Computed values

At the r2SCAN+rVV10 with HSE06 band edges level, MoSe2 (0001) [P63/mmc] on top of SrF2 (110) [Fm-3m] shows a valence band offset ΔE_v (positive if lower in SrF2) of 3.31 eV and a conduction band offset ΔE_c (positive if lower in SrF2) of -4.36 eV.

At the DFT (r2SCAN) level, Ti4CoNi intermetallic [P4/mcc] shows a main component V_zz of the EFG tensor at Ti of 3.84 ×10²¹ V/m², an EFG asymmetry parameter η at the Ti site of 0.76, a Ti quadrupolar coupling constant C_Q (absolute value) of 23.0 MHz, a highest ν_NQR(Ti) of 4.62 MHz, a main component V_zz of the EFG tensor at Co of -4.30 ×10²¹ V/m² and an EFG asymmetry parameter η at the Co site of 0.00.

According to DFT (PBEsol), alpha-VSr2O4 [I4/mmm] (biaxially strained by +3% in the (001) plane, cell otherwise fixed) has a lowest optical phonon frequency at Γ (imaginary shown as negative) of 104.7 cm⁻¹.

At the DFT (PBEsol) level, Ag2GeSSe2 [Cmc21] (+2.4% biaxial strain in the (001) plane, other dimensions held) shows a density of states N(E) averaged over approximately E_F ± 0.4 eV of 0.161 states/eV per atom, an energy relative to the unstrained structure of 9.610 meV/atom and an average of the two in-plane principal stresses (tension taken as positive) of 2.671 GPa.

According to r2SCAN+rVV10, trirutile Bi2MgO6 has a calculated widest gap in the density of states around E_F of 2.051 eV and a calculated occupied-unoccupied gap of 0.135 eV. When it is measured, the optical gap is 1.8 eV (at an unstated temperature, on a degenerate n-type polycrystal).

According to rigid-ion Morse (force field), ZrSrSi2O7 [Cmcm] has an atomic volume of 13.2 Å³/atom. As measured, ZrSrSi2O7 (P21/c) has a volume of 13.28 Å³/atom (295 K, diffraction).

At the r2SCAN shifted to the HSE06 gap level, Rb2LiPbF6 [R-3m] shows a n_∞ of 1.52, a clamped-ion dielectric permittivity ε(∞) of 2.30, a refractive index n (λ = 589 nm) of 1.54, a long-wavelength Δn of 0.015, a birefringence at 589 nm of 0.024 and an Abbe no. of 22.

At the DFT (r2SCAN) level, hafnium nickel germanide (Hf2NiGe) [P21/m] shows an E_f of -0.66 eV per atom.